Simulation summary

Formula & Space group & Case & Theory & Remark & Result & measured \\
\hline
Li4VBr6F & Cm & - & r2SCAN+U+rVV10 & - & m$_e$* (DOS) 12 m₀; effective density of states in the conduction band at 300 K 1e+21 cm^-3; gap to the next-higher conduction band in the same spin channel 1.13 eV; hole eff. mass 7.6 m₀; m*$_{DOS}$,h 5.8 m₀; 300 K effective density of valence-band states N$_V$ 3.5e+20 cm^-3 & - \\
rhombohedral bismuth ferrite & R3c, rhombohedral & - & DFT-r2SCAN & - & Néel temperature 653 K; mean-field critical temperature 903 K; paramagnetic Curie–Weiss temperature -897 K; total magnon bandwidth W$_{mag}$ 105 meV; fastest spin-wave speed 37 km/s & Néel temperature = 370 °C (G-type), highest magnon energy = 72.5 meV (at 5 K, by inelastic neutron scattering, on co-aligned single crystals) \\
BaCrTeO$_6$ & C2, monoclinic & - & DFT-r2SCAN & - & phonon contribution to the Helmholtz free energy (T = 50 K) 69 meV atom⁻¹; phonon contribution to the Helmholtz free energy (T = 100 K) 67 meV atom⁻¹; phonon contribution to the Helmholtz free energy (T = 200 K) 57 meV atom⁻¹; phonon contribution to the Helmholtz free energy (T = 298 K) 40 meV atom⁻¹; phonon contribution to the Helmholtz free energy (T = 600 K) -48 meV atom⁻¹; phonon contribution to the Helmholtz free energy (T = 1000 K) -219 meV atom⁻¹ & - \\
xenotime yttrium phosphate & I4$_1$/amd, tetragonal & C$_{O}$ & r2SCAN with HSE06 band edges & further charges may be stable & unpaired electron count at charge +4 0.00; unpaired electron count at charge +2 0.00; unpaired electron count at charge 0 2; unpaired electron count at charge -1 1; unpaired electron count at charge -2 0.00 & - \\
monolayer WSSe (Se side down) on HfTe2 & - & - & r2SCAN+rVV10 & - & work of separation without relaxation 0.265 J/m²; out-of-plane spacing between the 2D layer and the electrode 3.62 angstrom; contact work function 4.88 eV; vacuum level with the sheet relative to that without it 0.650 eV & - \\
ZrTiNbN$_3$ & P312, trigonal & - & optB86b-vdW & - & formation energy per atom -1.43 eV/atom & - \\
Ba2WO3F4 & Cc & - & DFT-r2SCAN & - & electron effective mass 2.10 m₀ & - \\
TiGeSb & P4/nmm, tetragonal & - & PBEsol+DMFT at 600 K with a fixed double counting, paramagnetic & - & paramagnetic DMFT band gap 0.0 eV; effective mass enhancement from dynamical mean-field theory 1.10; Sommerfeld parameter γ per f.u. in dynamical mean-field theory (DMFT) 3.5 mJ/(mol K²); largest DMFT instantaneous on-site magnetic moment (z component) 1.65 Bohr magnetons; largest long-lived local moment of the paramagnet along a single axis from dynamical mean-field theory 0.10 Bohr magnetons & - \\
RbCa(CO$_3$)F (rubidium calcium carbonate fluoride) & P$\bar{6}$2m, hexagonal & - & DFT-r2SCAN & - & heat capacity per unit mass at constant volume and 298 K 0.621 kJ/(kg K) & - \\
K$_2$PdBr$_2$Cl$_2$ & Cmmm, orthorhombic & - & r2SCAN+rVV10 & - & a-axis electron effective mass 0.47 m₀; electron effective mass along the b axis 0.71 m₀; electron m* (∥ c) 6.9 m₀ & - \\
K$_2$Cd$_2$TeSe$_2$ & C2/m, monoclinic & - & DFT-HSE06 & - & calculated bandgap energy 1.09 eV & - \\
amorphous Ge50Sb12Te38 & - & - & r2SCAN+rVV10 & a learned potential made the glass & mass per unit volume 5.513 g cm⁻³; Young's modulus 34.813 GPa; mean coordination number 3.167; mean bond length ⟨d⟩ 2.650 angstrom; energy of formation from the elements 0.088 eV/atom & - \\
ScAl$_4$As$_3$Se$_3$ & Pmm2, orthorhombic & - & rMS-RPBEl & doubtful & hole effective mass (harmonic mean over directions) 1.100 m₀ & - \\
ZnGa2Se4 & P-42m & at 300 K & DFT-r2SCAN & - & κ$_L$ along a 11 W/mK; LTC along the b-axis 11 W/mK; LTC along the c-axis 8.2 W/mK & - \\
Na$_2$LiBa$_4$AgTe$_4$F$_4$ & P$\bar{4}$m2, tetragonal & - & r2SCAN+rVV10 & - & atomic volume 25.7 A^3/atom & - \\
HfRh$_3$Ga$_2$ & P$\bar{3}$m1, trigonal & - & DFT-r2SCAN & - & volume-normalized absorption cross section of a small nanosphere in water (400–700 nm) 12 μm²/μm³; volume-normalized absorption cross section of a small nanosphere in water (700–1350 nm) 6.0 μm²/μm³ & - \\